DFT-HSE06 run on KRhF6 in R-3 finished: heat of formation = -1.9 eV/atom
r2SCANh run on GeAs in C2/m finished: calculated Eg = 1.6 eV; vs experiment: GeAs (monoclinic layered, C2/m): band gap = 0.8 eV (single crystal, 77 K, scanning tunnelling spectroscopy)
r2SCAN+rVV10 run on Sb2S5 in P2_1/c finished: modulus of rigidity = 10 GPa, Young modulus = 25 GPa
DFT-PBEsol run on anti-ThCr2Si2-type BiGd2O2, -2% (001) biaxial strain finished: lowest optical phonon frequency at Γ (imaginary shown as negative) = 61.74 cm^-1
r2SCAN with HSE06 band edges run on ZnCu2SiTe2S2 in C2, substitutional vanadium impurity at the Zn site finished: zero-phonon line for electron capture in charge state +1 = 1.10 eV, Franck–Condon relaxation energy on electron trapping by the +1 charge state = 0.31 eV, average phonon energy for electron capture in charge state +1 = 20 meV, lower bound on the Huang–Rhys factor S for electron capture in charge state +1 = 15.5, classical energy barrier to non-radiative electron capture by the defect in charge state +1 = 0.50 eV, luminescence peak if a centre of charge +1 captures an electron radiatively = 0.79 eV
r2SCAN+rVV10 run on chalcopyrite CuInTe2(110) deposited on zinc-blende ZnTe(110) (remark: this method missed its lab check) finished: conduction band offset (CuInTe2 relative to ZnTe) = -0.76 eV
DFT-r2SCAN run on SnPt2 in Pnma finished: partial DOS of Pt 5d states at EF per eV and Pt atom = 0.21, partial DOS of Sn 5s states at EF per eV and Sn atom = 0.054, partial DOS of Sn 5p states at EF per eV and Sn atom = 0.22
DFT-r2SCAN run on Y_Ti at the C49-TiSi2(010)/Si(001) interface, 0.84·10¹⁴ at./cm² (remark: the contact is strongly strained; an idealized interface; this method failed its lab check) finished: E_seg (bulk C49-TiSi2 → interface) = -1.79 eV
DFT-r2SCAN run on EuTl3 in Pm-3m finished: stiffness matrix element C11 = 53.4 GPa, stiffness matrix element C12 = 29.8 GPa, stiffness matrix element C44 = 20.8 GPa
r2SCAN+U+rVV10 shifted to the HSE06 gap run on Cs3LiCr2Cl9 in C2/m finished: calculated E_onset − Eg = 0.02 eV, energy at which direct absorption first reaches 10 per micrometre = 0.70 eV, α at 589 nm (direct transitions only) = 1.1 per μm, ideal solar cell efficiency for a 0.5 μm thick absorber with direct absorption only = 15.3 %
MACE-MPA-0 (machine-learned potential) run on LiNbO3-type ZnGeO3, +5.4% [1-100]/[11-20] shear strain finished: E(ε) − E(0) = 9.054 meV per atom, stress in shear = 5.405 GPa
DFT-r2SCAN run on α-MoCs2O4 finished: volume = 23 Å3/atom; vs experiment: volume = 23.15 Å³/atom (diffraction)
PBEsol+DMFT run on MnVBaP2 in I-4m2, (001) in-plane biaxial strain of -2.25%, no out-of-plane cell relaxation finished: largest paramagnetic-state d-shell local moment at long times = 1.383 μ_B, instantaneous d-shell moment (maximum over sites) = 2.341 μ_B, quasiparticle mass enhancement factor m*/mb = 2.648
r2SCAN+rVV10 run on La5Sb2NSe in P4/mmm finished: volume = 30 Å3/atom
DFT-r2SCAN run on KSbP2S6 in P21, (10-2) surface finished: surface energy γ = 0.1 J m-2
r2SCAN with HSE06 band edges run on Li2CN2 in I4/mmm, H in an interstitial position (H_i) finished: (−/+) transition level above the valence band = 2.78 eV, (−/+) transition level below the conduction band = 2.11 eV